1. Zn3CdS4 (P-43m): Stillinger-Weber (force field) volume 21.1 Å³ per atom
2. Cr2H6Li (P42/mnm, tetragonal): DFT-r2SCAN spin polarisation of a current along its best direction 0.0 %, largest altermagnetic splitting 0.00 eV, mean altermagnetic splitting 0.000 eV, lead of the best altermagnetic order over the best other -16.6 meV per magnetic atom
3. Co2MnZn (Fm-3m, cubic): DFT-r2SCAN bulk modulus 145 GPa
4. F4OPb3 (Imm2, orthorhombic): DFT-r2SCAN density 7.77 g/cm³, cohesive energy 4.01 eV/atom
5. lithium oxide (Li2O) (Fm-3m, cubic), pressure: 3 GPa: DFT-PBEsol (remark: without LO-TO splitting) highest zone-center phonon frequency 557 cm⁻¹ [observed: Li2O (antifluorite, Fm-3m) at ambient pressure: highest zone-centre phonon = 520 cm⁻¹ (powder, Raman spectroscopy)]
6. B6GdTi2 (P6/mmm, hexagonal): DFT-r2SCAN largest atomic moment 7.06 μB, magnetisation 0.97 T, size of the spin polarisation at Fermi level 14 %, lead of parallel spins over the best other order 1 meV per magnetic atom
7. CsCu3Se4Ti (P21/m, monoclinic): DFT-r2SCAN density 5.08 g/cm³, energy above competing phases -15 meV/atom, cohesive energy 3.90 eV/atom
8. Y3CrO6 (R3): r2SCAN+U calculated least direct gap 3.71 eV